With DFT-HSE06, we obtain for stannite-type Cu₂ZnGeSe₄ a V/N of 22.1 Å³/atom. Experiment gives it a volume of 21.73 Å³/atom (diffraction). Calculations on Mg₆SnO₈ in Fm-3m, cubic (+0.75% biaxial strain in the (001) plane) with rigid-ion Morse (force field) yield a V/N of 10.7 Å³/atom. With TM, we obtain for In₄PAs₂Sb in P-4m2, tetragonal a V/N of 28.9 Å³/atom. Calculations on CoP₂ in P2₁/c, monoclinic with BEEF-vdW yield a V/N of 13.2 Å³/atom. With DFT-r2SCAN, we obtain for Y₃Au₄In₂ in Amm2, orthorhombic a V/N of 22.3 Å³/atom. Calculations on MgLa2SiO6 in I4/m with SevenNet-0 (machine-learned potential) yield a V/N of 11.4 Å³/atom. Calculations on Li₃Fe₂Cl₈ in C2/m, monoclinic with r2SCAN+U yield a V/N of 21.5 Å³/atom. Calculations on KTaAs₂ in I-42d, tetragonal with DFT-HSE06 yield a V/N of 34.1 Å³/atom. Calculations on NaCaLuH₆ in P-6, hexagonal (at 5 GPa) with mBEEF yield a V/N of 10.3 Å³/atom. Calculations on Sc₄GaN₅ in I-4m2, tetragonal with PET-OMAD-S+D3(BJ) (machine-learned potential) yield a V/N of 13.3 Å³/atom. With MACE-MPA-0 (machine-learned potential), we obtain for ZrNi2In5 in I4/mmm a V/N of 19.3 Å³/atom. With r2SCAN+rVV10, we obtain for pyrite-type RhTe₂ a V/N of 22.6 Å³/atom. In experiments on it, the volume is 22.27 Å³/atom (diffraction). Calculations on TiW₇ in P4/mmm, tetragonal with DFT-r2SCAN yield a V/N of 15.8 Å³/atom. With vdW-DF3-opt2, we obtain for SnGe₃ in Cm, monoclinic a V/N of 25.8 Å³/atom. With PET-OMat-S (machine-learned potential), we obtain for Au₅In in R32, rhombohedral a V/N of 18.6 Å³/atom. With MACE-MPA-0 (machine-learned potential), we obtain for RbCoGaF₆ in P312, trigonal a V/N of 17.4 Å³/atom. With r2SCAN+rVV10, we obtain for BeH₂Br₂ in C2/c, monoclinic a V/N of 18.4 Å³/atom. With DFT-r2SCAN, we obtain for ScGeTaO₆ in P4₂nm, tetragonal a V/N of 11.0 Å³/atom. With DFT-r2SCAN, we obtain for Li₃Ni₂Al₃ in P-62m, hexagonal a V/N of 13.7 Å³/atom. With DFT-HSE06, we obtain for Be₃HgZn₃Se₇ in R3m, rhombohedral a V/N of 21.2 Å³/atom. With DFT-PBEsol, we obtain for Y₂RuZnB in P4/mmm, tetragonal a V/N of 19.5 Å³/atom. Calculations on GdMn₂O₅ in Pbam, orthorhombic with r2SCAN+U yield a V/N of 11.2 Å³/atom. Measurements on GdMn2O5 (Pbam) find a volume of 11.14 Å³/atom (diffraction). Calculations on ReO3-type WO₃ with DFT-r2SCAN yield a V/N of 13.7 Å³/atom. In experiments on WO3 (P21/c), the volume is 13.24 Å³/atom (diffraction). With SOGGA11, we obtain for Ta4RhSn in I422 a V/N of 18.8 Å³/atom. With DFT-r2SCAN, we obtain for Sr₃Lu(BO₃)₃ in R-3, rhombohedral a V/N of 12.7 Å³/atom. Calculations on Ni₂PdSn in Ama2, orthorhombic (at 4 GPa) with DFT-PBEsol yield a V/N of 13.4 Å³/atom. With DFT-PBEsol, we obtain for Zn₇S₃Se₄ in Imm2, orthorhombic (+1% biaxial strain in the (001) plane) a V/N of 21.2 Å³/atom. With DFT-PBEsol, we obtain for Li₁₄Mn₂O₉ in P-3, trigonal a V/N of 9.2 Å³/atom. Calculations on Ba₂MgIn₃ in Cm, monoclinic (at 1.5 GPa) with DFT-r2SCAN yield a V/N of 31.6 Å³/atom. With r2SCAN+rVV10, we obtain for C12H12CoN8 in P21/c a V/N of 9.1 Å³/atom. Calculations on Nb2Ir2GaBi in I-42d with DFT (LDA) yield a V/N of 19.1 Å³/atom. Calculations on LiH₃N₃C₃O₃Cl in R3m, rhombohedral with MACE-MPA-0 (machine-learned potential) yield a V/N of 12.1 Å³/atom. When it is measured, the volume is 11.57 Å³/atom (298 K, diffraction).